DFT results

When CMn6NZn2 (space group Fm-3m, #225) is calculated with DFT-LDA, the V/N is 10.2 Å^3/atom.

When Al3As2BP2 (space group Cmm2, #35) is calculated with PET-OMat-S (machine-learned potential), the V/N is 19.6 Å^3/atom.

When CaO2 (space group Immm) is calculated with GGA-PBEsol, the V/N is 12.5 Å^3/atom.

When Ba10O19Rb2Si4 (space group P4/m, #83) is calculated with r²SCAN, the V/N is 17.3 Å^3/atom.

When MoMnNi2 (space group I4/mmm) is calculated with r²SCAN (remark: doubtful), the V/N is 12.2 Å^3/atom.

When AlRh6Zn5 (space group Cmmm, #65) is calculated with r²SCAN, the V/N is 13.3 Å^3/atom.

We ran MACE-MPA-0 (machine-learned potential) on I5Li3Tl2 (space group C2/m, #12) and found that its V/N is 35.8 Å^3/atom.

We ran GGA-PBEsol on CoFe14Mn (space group Cmmm, #65) (+0.5% uniaxial strain along [100]) and found that its V/N is 10.8 Å^3/atom.

When BiSe6Sm2Tl3 (space group C2/m, #12) is calculated with r²SCAN+rVV10, the V/N is 29.6 Å^3/atom.

When Ca3In2 (space group P42/mnm, #136) is calculated with r²SCAN, the V/N is 31.2 Å^3/atom.

We ran r²SCAN on In3Ir2Zr3 (space group P-62m, #189) and found that its V/N is 20.2 Å^3/atom.

We ran r²SCAN+U on K4O17Si4U3 (space group C2/m, #12) and found that its V/N is 17.1 Å^3/atom.

When NbO10V3 (space group P4/n, #85) is calculated with r²SCAN+U, the V/N is 12.8 Å^3/atom.

When Cu4Si (space group I4/m, #87) (+1.5% uniaxial strain along [001]) is calculated with r²SCAN+rVV10, the V/N is 11.5 Å^3/atom.

We ran GGA-PBEsol on C2SiSn5 (space group Pm, #6) and found that its V/N is 23.4 Å^3/atom.

We ran r²SCAN on MoV15 (space group Cmmm, #65) and found that its V/N is 13.5 Å^3/atom.

When Al2In2NP3 (space group Pmm2, #25) is calculated with GGA-PBEsol, the V/N is 19.8 Å^3/atom.

We ran r²SCAN+rVV10 on Sr2ZnAs2 (space group Cmc21) and found that its V/N is 26.8 Å^3/atom.

We ran r²SCAN on GaMg3Rh3 (space group Cmmm, #65) and found that its V/N is 16.2 Å^3/atom.

We ran r²SCAN on CoN (space group F-43m) (-4.5% uniaxial strain along [110]) and found that its V/N is 9.3 Å^3/atom.

We ran r²SCAN on double perovskite Ba2HoO6Sb (remark: not the ground state) and found that its V/N is 15.0 Å^3/atom.

We ran GGA-PBEsol on BaBiO6Rh (space group P312, #149) and found that its V/N is 16.2 Å^3/atom.

When baddeleyite-type O2Ti is calculated with r²SCAN+D3(BJ), the V/N is 9.6 Å^3/atom. When it is measured, the volume is 8.68 Å³/atom (diffraction).

We ran PET-OMAD-S (machine-learned potential) on Ba2GeO4 (space group I4/mmm, #139) and found that its V/N is 14.7 Å^3/atom.

We ran r²SCAN on AgCaCuY (space group F-43m, #216) and found that its V/N is 22.6 Å^3/atom.

We ran PET-OMAD-S (machine-learned potential) on gamma-TiAl (space group P4/mmm) and found that its V/N is 15.8 Å^3/atom.

When RbBeAmF6 (space group P21/m) is calculated with r²SCAN, the V/N is 14.8 Å^3/atom.

When Ti2InN (space group P63/mmc) is calculated with SG4, the V/N is 14.0 Å^3/atom.

We ran r²SCAN+rVV10 on Bi4SbY5 (space group Immm, #71) and found that its V/N is 30.8 Å^3/atom.

We ran HSE on Ag2CdSc3 (space group P4/mmm, #123) and found that its V/N is 20.9 Å^3/atom.

We ran PET-OMat-S (machine-learned potential) on Hg2SSe (space group P-4m2, #115) and found that its V/N is 28.9 Å^3/atom.

We ran PET-OMAD-S (machine-learned potential) on PbRh6Sn (space group C2/m, #12) (C2/m order) and found that its V/N is 15.2 Å^3/atom.